formula; symmetry; system; theory; remark; result; measured
ordered InP0.25Sb0.75; No. 38; -; mTASK; doubtful: the gap is so narrow that the bands may be crossed or inverted; calculated smallest direct gap 0.046 eV; -
ZrSn2S6; No. 162; -; HSE06; -; calculated smallest direct gap 1.671 eV; -
MgAl10O16; No. 160; -; LMBJ; -; calculated smallest direct gap 6.892 eV; -
SrCaMgS3; C2/c; on the lattice of SrCaMgSe3; AK13; -; calculated smallest direct gap 4.810 eV; -
BeMg3S4; No. 121; -; r²SCAN+rVV10; -; calculated smallest direct gap 3.915 eV; -
ordered Ba0.5Ca0.5InAlTe4; No. 89; -1% (001) biaxial strain; rev-vdW-DF2; -; calculated smallest direct gap 0.930 eV; -
I8BrCl3; No. 1; -1.5% (100) biaxial strain; HSE06+D3(BJ); -; "calculated smallest direct gap 2.395 eV; energy relative to the unstrained cell 1.011 meV/atom; mean in-plane stress, positive in tension -0.294 GPa"; -
HgGaBr4; No. 2; under 3 GPa; evGW0@PBEsol; -; calculated smallest direct gap 4.126 eV; -
Sr3PbO4; No. 221; at the lattice parameters of Sr3CaO4; SCAN; -; calculated smallest direct gap 1.633 eV; -
fluorite zirconium oxide; -; -; PBEsol; -; calculated smallest direct gap 3.752 eV; ZrO2 (monoclinic, P21/c): smallest direct gap = 5.3 eV (electron energy loss spectroscopy)
C6H10N2O4; Ibam; -; optB86b-vdW; -; calculated smallest direct gap 1.599 eV; -
InGaSTe2; Cc; -; GW (G0W0 from HSE06); -; calculated smallest direct gap 2.542 eV; -